Formula  Space group  observed  Functional  Remark  Bulk modulus B<sub>0</sub> [GPa]
Au<sub>4</sub>Ga<sub>2</sub>Sn<sub>5</sub>  C2/m, no. 12  -  DFT-r2SCAN  -  69
NbRh3  Pm-3m  -  LAK  -  233
LaInHgTe<sub>3</sub>  Cmcm, no. 63  -  DFT-PBEsol  -  25
Ga<sub>4</sub>AlAsN<sub>6</sub>  R3, no. 146  -  DFT-PBEsol  doubtful: the cell is unstable against strain in DFT  170
orthorhombic zinc monoantimonide  -  bulk modulus = 54.8 GPa (roughly, at 300 K, from ultrasonic elastic constants)  DFT-r2SCAN  -  55
NdCu2Ge2  I4/mmm  -  DFT-r2SCAN  -  107
Zr<sub>3</sub>GaCN  P-3m1, no. 164  -  DFT-r2SCAN  -  166
w-boron arsenide  -  BAs (cubic, F-43m): bulk modulus = 148 GPa  DFT-r2SCAN  -  141
zinc-blende SrO  F-43m  SrO (Fm-3m): bulk modulus = 91.2 GPa (adiabatic)  rigid-ion Morse (force field)  -  48
Cu2GeSiAs4  I-42m  -  PET-MAD-S 1.6 (machine-learned potential)  -  76
C<sub>16</sub>H<sub>24</sub>AgKN<sub>4</sub>O<sub>12</sub>  I4/m, no. 87  -  r2SCAN+rVV10  -  20
Zn<sub>2</sub>(O<sub>2</sub>)F<sub>4</sub>  C2/m, no. 12  -  r2SCAN+rVV10  -  34
Cs2SiH6  Fm-3m  -  DFT-r2SCAN  -  17
ilmenite-type calcium stannate  -  CaSnO3 (Pnma): bulk modulus = 163 GPa (high-pressure diffraction)  DFT-r2SCAN  -  138
Ag2SiTe3  Cmc21  -  r2SCAN+rVV10  -  48
low-temperature phase manganese bismuth  P6<sub>3</sub>/mmc, no. 194  -  DFT-r2SCAN  -  49